Yb₄Hf₃O₁₂ (P-1, no. 2) by r²SCAN → net moment 0.00 μB per atom
Cs₆AgAu₂I₃ (C2/m, no. 12) by r²SCAN+rVV10 → field gradient Vzz (Ag) -0.43 ×10²¹ V/m², field gradient's asymmetry (Ag) 0.13
Pt₉In₂Sn (P4/mmm, no. 123) by r²SCAN → electrons per atom (filled shells, Sn 5s) 1.4, band centre from the Fermi level (filled shells, Sn 5s) -7.84 eV, electrons per atom (filled shells, Sn 5p) 2.5, band centre from the Fermi level (filled shells, Sn 5p) -5.17 eV
BiScO₃ (C2/c, no. 15) by r²SCAN → elastic constant (C11) 189 GPa, elastic constant (C12) 40.2 GPa, elastic constant (C13) 81.4 GPa, elastic constant (C22) 145 GPa, elastic constant (C23) 54.5 GPa, elastic constant (C33) 224 GPa
HfSi2GeO8 (Cmmm) by PBEsol → bulk modulus 256 GPa
cubic DyH₂(110) covered by cubic Ti₃AlC(110) by r²SCAN+rVV10 → work of separation 2.37 J/m², shortest distance across 1.92 Å, contact potential 1.50 eV
MgSi4C4O (P3m1) by r²SCAN+rVV10 → computed least direct gap 3.02 eV
BaSiF6 (R-3m) by r²SCAN (remark: has imaginary modes) → most imaginary phonon frequency -24 cm-1, highest phonon frequency 823 cm-1, highest longitudinal phonon frequency at gamma 823 cm-1
TbFeO3 (Pnma) by r²SCAN+U → distance to the next valence band of its spin 0.00 eV
BaMo3O10 (P21/c) by HSE06 → computed least direct gap 3.91 eV, density 4.88 g/cm³, energy above competing phases 18 meV/atom
CuZn2GaS4 (I-42m), Mg on Cu's site, in the growth that favours it most by r²SCAN with HSE06 band edges → formation energy with Fermi level in mid gap 0.41 eV
CaPtBi (P6₃mc, no. 186) by r²SCAN → interband ε2 (0.5 eV) 12, interband ε2 (0.75 eV) 6.7, interband ε2 (1 eV) 3.3, interband ε2 (1.25 eV) 10, interband ε2 (1.5 eV) 32, interband ε2 (2 eV) 8.2
C-type Y₂O₃, silicon-on-yttrium substitution adjacent to an aluminum-on-yttrium substitution (Si(Y)–Al(Y)) by r²SCAN (remark: some electrons of Al_Y–Si_Y(-2) may be the host's own) → binding energy (positive if they attract) (Al_Y(-1) + Si_Y(-1) → Al_Y–Si_Y(-2)) 0.33 eV
NaGaSeTe (I2₁2₁2₁, no. 24) by SevenNet-0 (machine-learned potential) → energy of formation -0.73 eV per atom
La3NiPt2Zn3 (P-62m) by r²SCAN → interband ε2 (0.5 eV) 88, interband ε2 (0.75 eV) 53, interband ε2 (1 eV) 35, interband ε2 (1.25 eV) 29, interband ε2 (1.5 eV) 23, interband ε2 (2 eV) 14
Cu2Sb on diamond(110) by r²SCAN → interface energy 4.28 J/m²
Ag₄Sn₂Se₅(10-11) slab (R-3m, no. 166), film 7.2 angstroms in thickness by HSE06 (remark: doubtful: it includes the strain energy of another functional's geometry) → surface energy 0.11 J/m²
LaYS₂F₂ (P4mm, no. 99), electron carriers by HSE06+SOC → highest power factor over relaxation time (300 K) 3.2 ×10¹⁰ W/(m K² s), highest power factor over relaxation time (600 K) 8.9 ×10¹⁰ W/(m K² s), highest power factor over relaxation time (900 K) 16 ×10¹⁰ W/(m K² s)
Na2PtI6 (R-3) by r²SCAN → hole mass (harmonic mean over directions) 0.641 m_e
SbSiTe₃ (P-31m, no. 162) by HSE06+D3 → computed band gap 0.51 eV [observed: SbSiTe3 (R-3): band gap 0.6 eV (powder, optical absorption edge)]
Sc3Ni8Sn (R3m) by r²SCAN → elastic constant (C11) 253 GPa, elastic constant (C12) 120 GPa, elastic constant (C13) 105 GPa, elastic constant (C33) 270 GPa, elastic constant (C44) 57.2 GPa, elastic constant (C14) -14.4 GPa
La6Bi2Te3S (C2/m) by r²SCAN+rVV10 → volume 33.2 Å³ per atom
LaAuSnS (R-3m, no. 166) by r²SCAN+rVV10 → shear modulus 14.3 GPa, Young's modulus 40.1 GPa, Poisson ratio 0.40, density 7.57 g/cm³, hydrostatic bulk modulus 67.2 GPa, universal anisotropy index 1.8
PbMo₂O₅(SeO₃)₂ (P-1, no. 2) by r²SCAN+rVV10 and r²SCAN → electron Frohlich coupling 7.23, hole Frohlich coupling 5.92, mean longitudinal polar phonon 46 meV
Sr₂Zn₃Ga₄Si (P-4m2, no. 115), biaxial ε∥ = +0.8%, (001) plane by PBEsol → mean in-plane stress, positive in tension 0.716 GPa
Y₂In₃N₅ (P3m1, no. 156) by r²SCAN → volume 15.2 Å³ per atom
PdCu₂Al (P4/mmm, no. 123) by PBEsol → energy of formation -0.42 eV per atom
TmZnSn2 (P4/nmm) by vdW-DF2 → density of states within about 0.2 eV of the Fermi level 1.670 states/eV per atom, spin polarisation near the Fermi level -71.76 %, largest spin moment on one atom 1.282 μB
Mo (Im-3m) by r²SCAN → plasma energy 8.7 eV, root mean square Fermi speed 0.91 ×10⁶ m/s, states of both spins at Fermi level 0.54 per eV per atom, electron phonon coupling lambda 0.43, transport electron phonon coupling 0.40, phonon energy below which half of the transport coupling lies 23 meV [observed: plasma energy 5.78 eV (from infrared Drude fit, optical), electron–phonon coupling constant 0.41 (by McMillan's formula, inverted McMillan formula from Tc and the Debye temperature)]
WS₂, isolated sheet, isotropic in-plane strain of +0.5% by PET-OMat-S (machine-learned potential) → energy relative to the unstrained cell 0.750 meV/atom, mean in-plane stress, positive in tension 0.815 N/m
Hf₃NiAl₃Ge₂ (P-62m, no. 189) by r²SCAN → states at the Fermi level 0.40 per eV per atom
HgCd₂Se₂S (Cmc2₁, no. 36), valence-band holes by r²SCAN+SOC (remark: The undoped crystal's own electrons and holes change the coefficient by 10 μV/K or more up to 10¹⁸ per cm³ at 600 K and up to 10¹⁹ at 900 K, and the second set's often at heavier doping and lower temperature too. Those values, of which some even have their sign reversed, hang on the gap, and on giving electrons and holes the same relaxation time. r2SCAN usually makes a gap too narrow. HSE06 gives these bands a gap of 1.11 eV) → highest power factor over relaxation time (300 K) 7.5 ×10¹⁰ W/(m K² s), highest power factor over relaxation time (600 K) 25 ×10¹⁰ W/(m K² s), highest power factor over relaxation time (900 K) 44 ×10¹⁰ W/(m K² s)